{"compound": "hcp Co", "system": "-2% uniaxial strain along [1-100]", "method": "r2SCAN meta-GGA", "net magnetization [Bohr magnetons per atom]": 1.74, "measured": "unstrained Co (P63/mmc): saturation moment per atom = 1.715 μB (single crystal, Magnetic balance from -183 degC up)"}